crystal & symmetry & system & theory & result & expt. \\
\hline
CdTe (110) covered by HfTe$_{5}$ (021) & - & - & r2SCAN+rVV10 & shortest interatomic distance across the interface 3.02 Å; interfacial dipole -0.31 eV & - \\
marcasite-type FeP$_{2}$ & - & recoil-free γ-ray resonance absorption by iron-57 & r2SCAN & isomer shift (IS) at the Fe site relative to α-Fe 0.03 mm/s; nuclear quadrupole splitting of Fe -2.06 mm/s; main component V$_{zz}$ of the EFG tensor at Fe -10.9 ×10²¹ V/m²; Fe quadrupolar asymmetry parameter η$_{Q}$ 0.92 & - \\
La(CN2)Cl & P21/m & - & r2SCAN & maximum directional lattice thermal conductivity at 300 K from the Boltzmann transport equation with r2SCAN 4.23 W m⁻¹ K⁻¹ & - \\
Bi$_{6}$MgNb$_{3}$O$_{18}$ & P1 & - & r2SCAN & density of states effective mass for electrons 3.3 m_e; N$_{c}$ at 300 K 1.5e+20 cm^-3; gap to the next-higher conduction band in the same spin channel 2.31 eV; separation between the spin-up and spin-down conduction band minima 2.31 eV; hole eff. mass 4.5 m_e; hole density-of-states effective mass 5.3 m_e & - \\
SrHfCu$_{10}$ & Pmmm & - & r2SCAN & resistivity–mean free path product along the worst axis 18.6 ×10⁻¹⁶ Ω m² & - \\
CaIr2P2 & P3221 & C on P's site, in the growth that favours it most & r2SCAN with HSE06 band edges & defect formation energy at mid-gap 1.41 eV & - \\
WTe$_{2}$ & R3m & temperature: 600 K & r2SCAN+rVV10 & median heat-carrier speed in the least thermally conductive direction 0.95 km s⁻¹; median phonon scattering time for heat-carrying modes in the direction of poorest heat conduction 70 ps & - \\
Al$_{2}$Te$_{5}$ & C2/m & temperature: 600 K & r2SCAN+rVV10 & median group velocity v$_{g}$ of the heat carriers in the direction of maximum thermal conductivity 1.4 km s⁻¹; median τ$_{ph}$ (heat carriers, highest-κ direction) 6.2 ps & - \\
Y$_{3}$Rh$_{7}$As$_{4}$ & C2/m & - & r2SCAN & V/N 16.8 A^3/atom & - \\
orthorhombic Y2TiO5 & Pnma & interstitial Fe & the study of a defect (r2SCAN, against HSE06's band edges) & E$_{f}$(defect) at E$_{F}$ = (E$_{V}$ + E$_{C}$)/2 for the most favorable chemical potentials 1.62 eV; interstitial formation energy at mid-gap (elemental reference) 1.62 eV & - \\
sulvanite Cu3NbTe4 & P-43m & interstitial Cu, in the growth that favours it most & r2SCAN+rVV10 with HSE06 band edges & defect formation energy at mid-gap 0.71 eV & - \\
α-CuGaO$_{2}$ & - & - & r2SCAN & static dielectric constant κ 9.8 & - \\
BaCrO4 & P21/c & - & r2SCAN & highest polar LO phonon frequency 1005 cm⁻¹ & - \\
SrSnO$_{3}$/Sr$_{0.5}$Pb$_{0.5}$HfO$_{3}$ heterojunction grown on PrScO$_{3}$(001) & - & - & a dielectric-dependent hybrid with spin–orbit coupling & E$_{v}$(SrSnO$_{3}$) - E$_{v}$(Sr$_{0.5}$Pb$_{0.5}$HfO$_{3}$) -1.455 eV; calculated E$_{g}$(SrSnO$_{3}$) 4.331 eV; calculated E$_{g}$(Sr$_{0.5}$Pb$_{0.5}$HfO$_{3}$) 4.147 eV & - \\
Rb$_{2}$PdF$_{6}$ & P$\bar{3}$m1 & P = 5 GPa & PBEsol & V/N 14.2 A^3/atom & Rb2PdF6 (Fm-3m) at ambient pressure: volume = 17.48 Å³/atom (diffraction) \\
HfNiB4 & Pbam & - & r2SCAN & V/N 8.7 A^3/atom & - \\